First-principles data

1. Co2Pd3 (R-3m): r2SCAN (remark: not an altermagnet) current spin polarization along the optimal direction 0.00 %, largest altermagnetic band splitting 0.00 eV, mean altermagnetic band splitting 0.000 eV
2. NbCr2 on top of CdS(000-1): r2SCAN with HSE06 band edges (remark: this method failed its lab check) Schottky barrier to the conduction band 0.35 eV, Schottky barrier to the valence band 1.82 eV
3. CoHg8As7P8 (P1): r2SCAN incompressibility 26 GPa
4. La3Ga2Ge4 (001) surface (C2/m), thickness t = 8.5 Å: r2SCAN average nearest-neighbor distance ⟨dNN⟩ 2.725 angstrom, slab thickness d between the centres of the outermost atoms 6.221 angstrom, minimum atomic pair distance r_min 2.510 angstrom
5. rhombohedral Ba3As2O8(01-12)/orthorhombic LaScO3(001): r2SCAN+rVV10 W_sep 1.25 J m-2, shortest interfacial contact distance 2.45 angstrom, interfacial dipole -0.82 eV
6. ScTiCoRu (P4mm): r2SCAN DOS at the Fermi level 0.31 per eV per atom
7. Ba4Cu2O7 (C2/m): r2SCAN+U shear modulus 14 GPa, Young's modulus E 40 GPa
8. C6H9N3S3 (P63/m): r2SCAN+rVV10 vibrational free energy F_vib at T = 50 K 197 meV per atom, vibrational free energy F_vib at T = 100 K 195 meV per atom, vibrational free energy F_vib at T = 200 K 188 meV per atom, vibrational free energy F_vib at T = 298 K 178 meV per atom, vibrational free energy F_vib at T = 600 K 124 meV per atom, vibrational free energy F_vib at T = 1000 K 14 meV per atom
9. MgAl2Se4 (Pc): r2SCAN+rVV10 self-trapped hole (STH) binding energy 0.25 eV, STH level depth 1.03 eV
10. SiO2(101) (P43212)/monoclinic ZrMo2O8(001): r2SCAN+rVV10 shortest interfacial contact distance 1.65 angstrom
11. AgAlTe2 (I-42d), p-type carriers: HSE06 with spin–orbit coupling Seebeck coefficient at 900 K and a carrier concentration of 1e+18 cm⁻³ 633 μV K⁻¹, Seebeck coefficient at 900 K and a carrier concentration of 1e+19 cm⁻³ 436 μV K⁻¹, Seebeck coefficient at 900 K and a carrier concentration of 1e+20 cm⁻³ 251 μV K⁻¹, Seebeck coefficient at 900 K and a carrier concentration of 1e+21 cm⁻³ 103 μV K⁻¹
12. AcCuPu2N4 (Cmcm): r2SCAN formation enthalpy -1.23 eV atom⁻¹
13. Ba2Co5P4 (C2/m): r2SCAN second-order elastic constant C11 235 GPa, second-order elastic constant C12 11.7 GPa, second-order elastic constant C13 52.3 GPa, second-order elastic constant C22 187 GPa, second-order elastic constant C23 65.3 GPa, second-order elastic constant C33 144 GPa
14. NbVO5 (Ama2): LDA conduction-band effective mass 0.76 mₑ
15. ordered Ba0.5Ca0.5Ge2 (Immm): r2SCAN ρλ figure of merit along the worst transport axis 44.1 ×10⁻¹⁶ Ω m²
16. W2Ga5 (201) surface (P4/mbm), top layer Ga, then WGa and, on the other side, top layer WGa, then Ga: r2SCAN mean specific surface energy 1.25 J m-2, tensile surface stress averaged over both faces and all in-plane directions 3.0 N/m
17. CrMn2Fe5 (I4/mmm): r2SCAN saturation magnetisation μ_0M_s 1.91 T, spin polarization at the Fermi level -49 %
18. La2Se3 (Pnma): HSE06 computed VBM–CBM gap 1.13 eV; vs expt.: La2Se3 (I-43d): band gap 2.3 eV
19. CoIr3 (Imm2): r2SCAN unscreened Drude plasma energy 6.14 eV, smallest principal Drude plasma energy ħω_p 5.49 eV, plasmonic figure of merit −ε′/ε″ at 633 nm 0.18, total solar absorptance of an opaque surface 30 %, visible light transmittance of a 10 nm film 10 %, width of the photon-energy range with hyperbolic dispersion 0.00 eV
20. MgCu2Si (Cmcm): r2SCAN dNN(Cu–Si) 2.35 angstrom, dNN(Mg–Si) 2.63 angstrom
21. K3Ga3S3Te2Se (P31m), in the unit cell of Tl3Ga3S3Te2Se: LDA (remark: doubtful: a control may not isolate what it is meant to, or may not be quite as described) computed direct band gap 0.207 eV
22. LiAgTiF6 (P-31c): r2SCAN dNN(Ti–F) 1.88 angstrom, dNN(Li–F) 2.01 angstrom, dNN(Ag–F) 2.45 angstrom
23. ordered Mg0.25Cd0.5Zn0.25Se (I-4): r2SCAN+rVV10 and r2SCAN (remark: signs depend on the cell's orientation) piezoelectric coefficient d14 -7.9 pC/N, piezoelectric coefficient d15 0.6 pC/N, piezoelectric coefficient d31 0.3 pC/N, piezoelectric coefficient d36 -7.3 pC/N
24. β-Sn (I41/amd), -3% uniaxial deformation along [110]: PET-OMat-S (machine-learned potential) V/N 28.2 A^3/atom; vs expt.: unstrained Sn (I41/amd): volume 27.05 Å³/atom (diffraction)
25. ordered Cs0.4Rb0.6Br (C2/m), Ba_Cs defect, optimal growth conditions for forming the defect: r2SCAN+rVV10 with HSE06 band edges formation energy (EF = Eg/2) -1.93 eV
26. SrP8N14 (Cmcm): r2SCAN shifted to the HSE06 gap direct optical absorption onset E_onset at 1 μm⁻¹ 6.10 eV, computed excess of the optical onset over the energy gap 0.52 eV, direct optical absorption onset E_onset at 10 μm⁻¹ 6.56 eV, direct-transition absorption coefficient α(589 nm) 0.00 per μm, theoretical maximum power conversion efficiency of a 0.5 μm thick solar cell from direct absorption 0.0 %
27. CaF2 (Fm-3m), O_F-La_Ca: HSE06 (remark: the host may rearrange around La_Ca–O_F(+2); shallow levels aren't counted) q_max (most positive stable charge) 2 e
28. Na4BiIn3S8 (R-3m): r2SCAN abs(CQ) for In 26.0 MHz, position of the highest-frequency peak in the indium NQR spectrum 4.01 MHz
29. NiCo5Te12 (C2/m): r2SCAN+rVV10 nickel 3d density of states at the Fermi energy per eV per nickel atom 0.17, cobalt 3d density of states at the Fermi energy per eV per cobalt atom 0.48, tellurium 5s density of states at the Fermi energy per eV per tellurium atom 0.009, tellurium 5p density of states at the Fermi energy per eV per tellurium atom 0.35
30. Ca2CI (P2/m): r2SCAN+rVV10 formation enthalpy -0.75 eV atom⁻¹
31. Zr4In2CN (P-3m1): r2SCAN per-atom electron population of the occupied C(2p) states 3.3, centre of gravity of the occupied C 2p states with respect to the Fermi energy -3.35 eV, per-atom electron population of the occupied N(2p) states 4.0, centre of gravity of the occupied N 2p states with respect to the Fermi energy -5.48 eV
32. NiAlAs (F-43m), in the unit cell of NiAlP: r2SCAN average DOS within approximately ±0.2 eV of the Fermi level 0.168 states/eV per atom, mean Fermi speed 5.474 10⁵ m/s, largest local magnetic moment (spin contribution) 0.000 μ_B